Calculated properties

| compound | space group | theory | result | observed |
|---|---|---|---|---|
| InGaAl2N4 | Cm | PET-OMAD-S (machine-learned potential) | lowest optical-branch frequency at the BZ center (negative for an imaginary mode) 117.8 cm-1; mean linear thermal expansivity at 300 K 3.240 10⁻⁶/K; mode-averaged Grüneisen parameter at T = 300 K 0.700; C<sub>P</sub>(T = 300 K) 138.96 J/(mol K); entropy at 298.15 K 124.40 J/(mol K) | - |
| GaIn<sub>2</sub>Sb<sub>3</sub> | P3m1 | PET-OMAD-S (machine-learned potential) | lowest optical-branch frequency at the BZ center (negative for an imaginary mode) 33.73 cm-1; mean linear thermal expansivity at 300 K 9.684 10⁻⁶/K; mode-averaged Grüneisen parameter at T = 300 K 1.025; C<sub>P</sub>(T = 300 K) 145.86 J/(mol K); entropy at 298.15 K 255.30 J/(mol K) | - |
| BiInTe<sub>2</sub> | R3m | r²SCAN | lowest optical-branch frequency at the BZ center (negative for an imaginary mode) 48.34 cm-1; mean linear thermal expansivity at 300 K 12.13 10⁻⁶/K; mode-averaged Grüneisen parameter at T = 300 K 0.621; C<sub>P</sub>(T = 300 K) 99.36 J/(mol K); entropy at 298.15 K 216.48 J/(mol K) | - |
| AgPtY<sub>2</sub> | Fm-3m | PET-OMAD-S (machine-learned potential) | lowest optical-branch frequency at the BZ center (negative for an imaginary mode) 61.58 cm-1; mean linear thermal expansivity at 300 K 12.32 10⁻⁶/K; mode-averaged Grüneisen parameter at T = 300 K 1.918; C<sub>P</sub>(T = 300 K) 99.40 J/(mol K); entropy at 298.15 K 180.36 J/(mol K) | - |
| chalcopyrite cadmium germanium diphosphide (CdGeP2) | - | r²SCAN | lowest optical-branch frequency at the BZ center (negative for an imaginary mode) 64.85 cm-1; mean linear thermal expansivity at 300 K 5.454 10⁻⁶/K; mode-averaged Grüneisen parameter at T = 300 K 0.739; C<sub>P</sub>(T = 300 K) 89.24 J/(mol K); entropy at 298.15 K 119.56 J/(mol K) | linear thermal expansion coefficient = 3.2 10⁻⁶/K (300 K), standard entropy = 135.6 J/(mol K) |
| zircon-type BO<sub>4</sub>Ta | - | r²SCAN | lowest optical-branch frequency at the BZ center (negative for an imaginary mode) 162.5 cm-1; mean linear thermal expansivity at 300 K 2.909 10⁻⁶/K; linear thermal expansion coefficient perpendicular to the c axis at 300 K 2.962 10⁻⁶/K; c-axis coefficient of thermal expansion (CTE) at 300 K 2.802 10⁻⁶/K; mode-averaged Grüneisen parameter at T = 300 K 0.930; C<sub>P</sub>(T = 300 K) 89.16 J/(mol K) | - |
| beryllium selenide (BeSe) | P4<sub>2</sub>/mnm | PET-OMAD-S (machine-learned potential) | lowest optical-branch frequency at the BZ center (negative for an imaginary mode) 44.99 cm-1; mean linear thermal expansivity at 300 K 4.871 10⁻⁶/K; mode-averaged Grüneisen parameter at T = 300 K 0.570; C<sub>P</sub>(T = 300 K) 39.86 J/(mol K); entropy at 298.15 K 45.00 J/(mol K) | - |
| Mg<sub>2</sub>OSc<sub>6</sub> | Fm-3m | PBEsol | lowest optical-branch frequency at the BZ center (negative for an imaginary mode) 60.95 cm-1; mean linear thermal expansivity at 300 K 10.85 10⁻⁶/K; mode-averaged Grüneisen parameter at T = 300 K 1.114; C<sub>P</sub>(T = 300 K) 214.74 J/(mol K); entropy at 298.15 K 260.10 J/(mol K) | - |
| Al<sub>2</sub>CY<sub>6</sub> | Fm-3m | r²SCAN | lowest optical-branch frequency at the BZ center (negative for an imaginary mode) 43.84 cm-1; mean linear thermal expansivity at 300 K 10.29 10⁻⁶/K; mode-averaged Grüneisen parameter at T = 300 K 1.230; C<sub>P</sub>(T = 300 K) 214.65 J/(mol K); entropy at 298.15 K 309.78 J/(mol K) | - |
| chalcopyrite silver indium ditelluride (AgInTe2) | - | PET-OMAD-S (machine-learned potential) | lowest optical-branch frequency at the BZ center (negative for an imaginary mode) 32.07 cm-1; mean linear thermal expansivity at 300 K 11.73 10⁻⁶/K; mode-averaged Grüneisen parameter at T = 300 K 1.149; C<sub>P</sub>(T = 300 K) 98.44 J/(mol K); entropy at 298.15 K 188.36 J/(mol K) | linear thermal expansion coefficient = 4.3 10⁻⁶/K (chalcopyrite, polycrystal) |
| ordered CaS<sub>0.5</sub>Te<sub>0.5</sub> | R-3m | PBEsol | lowest optical-branch frequency at the BZ center (negative for an imaginary mode) 127.0 cm-1; mean linear thermal expansivity at 300 K 15.07 10⁻⁶/K; linear thermal expansion coefficient perpendicular to the c axis at 300 K 16.08 10⁻⁶/K; c-axis coefficient of thermal expansion (CTE) at 300 K 13.05 10⁻⁶/K; mode-averaged Grüneisen parameter at T = 300 K 1.504; C<sub>P</sub>(T = 300 K) 48.30 J/(mol K) | - |
| PtTi<sub>2</sub>W | P4/mmm | PBEsol | lowest optical-branch frequency at the BZ center (negative for an imaginary mode) 133.9 cm-1; mean linear thermal expansivity at 300 K 7.365 10⁻⁶/K; mode-averaged Grüneisen parameter at T = 300 K 1.854; C<sub>P</sub>(T = 300 K) 95.84 J/(mol K); entropy at 298.15 K 128.40 J/(mol K) | - |
| PtRh<sub>3</sub> | Cmmm | PET-OMAD-S (machine-learned potential) | lowest optical-branch frequency at the BZ center (negative for an imaginary mode) 127.4 cm-1; mean linear thermal expansivity at 300 K 7.915 10⁻⁶/K; mode-averaged Grüneisen parameter at T = 300 K 2.502; C<sub>P</sub>(T = 300 K) 96.12 J/(mol K); entropy at 298.15 K 128.64 J/(mol K) | - |
| CSi9 | Imm2 | PBEsol | lowest optical-branch frequency at the BZ center (negative for an imaginary mode) 116.1 cm-1; mean linear thermal expansivity at 300 K 1.888 10⁻⁶/K; mode-averaged Grüneisen parameter at T = 300 K 0.324; C<sub>P</sub>(T = 300 K) 193.1 J/(mol K); entropy at 298.15 K 186.1 J/(mol K) | - |
| Al<sub>2</sub>GeMgN<sub>4</sub> | I-42m | PET-OMAD-S (machine-learned potential) | lowest optical-branch frequency at the BZ center (negative for an imaginary mode) 275.3 cm-1; mean linear thermal expansivity at 300 K 3.631 10⁻⁶/K; mode-averaged Grüneisen parameter at T = 300 K 0.779; C<sub>P</sub>(T = 300 K) 131.28 J/(mol K); entropy at 298.15 K 100.80 J/(mol K) | - |
| scandium monotelluride (ScTe) | P-6m2 | PBEsol | lowest optical-branch frequency at the BZ center (negative for an imaginary mode) 206.4 cm-1; mean linear thermal expansivity at 300 K 12.38 10⁻⁶/K; linear thermal expansion coefficient perpendicular to the c axis at 300 K 13.43 10⁻⁶/K; c-axis coefficient of thermal expansion (CTE) at 300 K 10.30 10⁻⁶/K; mode-averaged Grüneisen parameter at T = 300 K 1.536; C<sub>P</sub>(T = 300 K) 50.08 J/(mol K) | - |
| SSr<sub>3</sub>Te<sub>2</sub> | P-3m1 | PET-OMAD-S (machine-learned potential) | lowest optical-branch frequency at the BZ center (negative for an imaginary mode) 67.24 cm-1; mean linear thermal expansivity at 300 K 17.68 10⁻⁶/K; linear thermal expansion coefficient perpendicular to the c axis at 300 K 23.78 10⁻⁶/K; c-axis coefficient of thermal expansion (CTE) at 300 K 5.469 10⁻⁶/K; mode-averaged Grüneisen parameter at T = 300 K 1.692; C<sub>P</sub>(T = 300 K) 149.46 J/(mol K) | - |
| zirconium(IV) selenide (ZrSe2) | P2<sub>1</sub>/m | r²SCAN | lowest optical-branch frequency at the BZ center (negative for an imaginary mode) 89.37 cm-1; mean linear thermal expansivity at 300 K 10.34 10⁻⁶/K; mode-averaged Grüneisen parameter at T = 300 K 1.213; C<sub>P</sub>(T = 300 K) 71.97 J/(mol K); entropy at 298.15 K 105.78 J/(mol K) | - |
| Mo2RhIr | Pmmm | PBEsol | lowest optical-branch frequency at the BZ center (negative for an imaginary mode) 129.3 cm-1; mean linear thermal expansivity at 300 K 6.661 10⁻⁶/K; mode-averaged Grüneisen parameter at T = 300 K 2.305; C<sub>P</sub>(T = 300 K) 97.24 J/(mol K); entropy at 298.15 K 128.24 J/(mol K) | - |
| MgCd4Se5 | I-4m2 | r²SCAN | lowest optical-branch frequency at the BZ center (negative for an imaginary mode) 35.09 cm-1; mean linear thermal expansivity at 300 K 3.748 10⁻⁶/K; mode-averaged Grüneisen parameter at T = 300 K 0.417; C<sub>P</sub>(T = 300 K) 238.8 J/(mol K); entropy at 298.15 K 415.2 J/(mol K) | - |
| CdHgS2 | I-42d | PET-OMAD-S (machine-learned potential) | lowest optical-branch frequency at the BZ center (negative for an imaginary mode) 29.93 cm-1; mean linear thermal expansivity at 300 K 2.046 10⁻⁶/K; mode-averaged Grüneisen parameter at T = 300 K 0.235; C<sub>P</sub>(T = 300 K) 93.44 J/(mol K); entropy at 298.15 K 162.40 J/(mol K) | - |
| Ag<sub>2</sub>MgS<sub>4</sub>Si | I-4 | r²SCAN | lowest optical-branch frequency at the BZ center (negative for an imaginary mode) 30.96 cm-1; mean linear thermal expansivity at 300 K 5.836 10⁻⁶/K; mode-averaged Grüneisen parameter at T = 300 K 0.658; C<sub>P</sub>(T = 300 K) 176.32 J/(mol K); entropy at 298.15 K 255.44 J/(mol K) | - |
| CHf<sub>3</sub>N<sub>3</sub>Ti | Pm-3m | r²SCAN | lowest optical-branch frequency at the BZ center (negative for an imaginary mode) 149.5 cm-1; mean linear thermal expansivity at 300 K 6.268 10⁻⁶/K; mode-averaged Grüneisen parameter at T = 300 K 1.835; C<sub>P</sub>(T = 300 K) 157.60 J/(mol K); entropy at 298.15 K 160.88 J/(mol K) | - |
| Cr3Si-type Nb<sub>3</sub>Sb | - | PET-OMAD-S (machine-learned potential) | lowest optical-branch frequency at the BZ center (negative for an imaginary mode) 108.0 cm-1; mean linear thermal expansivity at 300 K 8.024 10⁻⁶/K; mode-averaged Grüneisen parameter at T = 300 K 1.825; C<sub>P</sub>(T = 300 K) 95.96 J/(mol K); entropy at 298.15 K 131.72 J/(mol K) | Nb0.75Sb0.25 (alloy, Pm-3n): heat capacity = 24.45 J/(mol K) (300 K, heat-pulse calorimetry) |